DFT results

r2SCAN+rVV10 gives Ba6Bi2AsSe (P2_1/c) a density of states at the Fermi level with spin-orbit coupling of 0.35 per eV per atom.
r2SCAN+U gives Na3Ni2RuO6 (C2/m) a total magnetic moment per atom of 0.0 μ_B/atom.
r2SCAN predicts that Mg2MnAl3S8 (R-3m) (at 300 K) has a heat-carrier mean free path (median) of 48 nm, a median group velocity vg of the heat carriers of 3.8 km/s and a median relaxation time of heat-carrying phonons of 11 ps.
r2SCAN+rVV10 gives C18H16IS8 (P-1) a g(EF) of 0.11 per eV per atom.
phonons at Γ and the response to a field (r2SCAN+rVV10) gives In2TeS2 (I4_1md) an εs (AMSET input) of 8.3 and an effective polar-optical-phonon (POP) energy of 23 meV.
HSE06 gives Na3MnCr2S6 (C2/m) a calculated VBM–CBM gap of 0.8 eV.
PBEsol predicts that Y2ScInN4 (Pmm2) (remark: doubtful) has a static dielectric constant ε0 of 89.
r2SCAN+rVV10 shifted to the HSE06 gap gives La7RuBr12 (R-3) an ordinary refractive index at 589 nm of 2.14 and a refractive index along the c axis at 589 nm of 1.92.
HSE06 predicts that Nb on Zr's site in ZrS2 (P63mc) has a (+/0) charge transition level above the VBM of 0.97 eV, a (+/0) charge transition level below the CBM of 0.81 eV, a (0/−) charge transition level above the VBM of 1.54 eV and a (0/−) charge transition level below the CBM of 0.25 eV.
r2SCAN+rVV10 predicts that Ga4Se3S (P6_3mc) has a cell volume per atom of 24 Å³/atom.
G0W0@r2SCAN, plus r2SCAN's shift by spin-orbit coupling gives Na2In2GeSe6 (Cc) (on the r2SCAN+rVV10 structure) a calculated VBM–CBM gap of 2.9 eV. When it is measured, the band gap is 2.47 eV (powder, UV-vis-NIR diffuse reflectance).
HSE06 predicts that CePm2Sm3N6 (C2/m) (remark: 4f levels left out) has a calculated VBM–CBM gap of 0.0 eV.
r2SCAN predicts that Hf3ZrN2 (C2/m) has a formation energy of -1.4 eV per atom.
r2SCAN shifted to the HSE06 gap gives KNa2NpO5 (Immm) an index of refraction along a at a wavelength of 589 nm of 1.89, a refractive index at 589 nm for light polarized along b of 1.92 and a refractive index along the c axis at 589 nm of 1.94.
r2SCAN gives TiRu5Si4 (P4/mmm) a calculated VBM–CBM gap of 0.0 eV.
r2SCAN predicts that YSc4In5 (P4/mmm) has an Y 4d partial density of states at the Fermi level per eV per Y atom of 0.75, a Sc 3d partial density of states at the Fermi level per eV per Sc atom of 0.85, an In 5s partial density of states at the Fermi level per eV per In atom of 0.025 and an In 5p partial density of states at the Fermi level per eV per In atom of 0.22.
r2SCAN gives DyPd2Si (Pnma) a Dy 5d partial density of states at the Fermi level per eV per Dy atom of 0.46, a Pd 4d partial density of states at the Fermi level per eV per Pd atom of 0.15 and a Si 3p partial density of states at the Fermi level per eV per Si atom of 0.34.
r2SCAN predicts that Ca2Rh3Bi (R-3m) has a mean atoms-in-molecules (AIM) charge on Ca of 1.35 e, a mean atoms-in-molecules (AIM) charge on Rh of -0.84 e and a mean atoms-in-molecules (AIM) charge on Bi of -0.17 e.
PBEsol predicts that YbMg5Pd (Cmcm) has a shear elastic modulus of 24 GPa and an elastic modulus of 62 GPa.
r2SCAN+U predicts that K2CoV2O7 (P-421m) (temperature: 100) (remark: without scattering by spins) has a maximum directional κL at 100 K from the r2SCAN+U phonon Boltzmann transport equation of 3.01 W/mK, a directionally averaged isotopically pure lattice thermal conductivity κ_lat at 100 K from the Boltzmann transport equation with r²SCAN+U of 2.55 W/mK, a κL along a at 100 K (BTE, r2SCAN+U) of 3.01 W/mK, a lattice contribution to the thermal conductivity along b at 100 K (Peierls–Boltzmann equation, r2SCAN with a Hubbard U correction) of 3.01 W/mK and a lattice thermal conductivity along the c axis at 100 K (BTE, r2SCAN+U) of 1.60 W/mK.
PBEsol predicts that K2ThSnSe2S2 (P2/m) has a mean high-frequency relative permittivity of 6.378 and a mean long-wavelength refractive index of 2.526.
GAM gives V2C (R-3m) a formation energy of -0.1 eV per atom. Measurements on V2C (phase not stated) find a formation enthalpy of -147.5 kJ/mol (298 K).
r2SCAN gives Y2SnS (R3m) a density of states at the Fermi level with spin-orbit coupling of 0.55 per eV per atom.
HSE06 gives Ba2SrTaO6 (C2/m) a maximum absolute local magnetic moment on O (atomic-sphere integration) of 0.27 μB.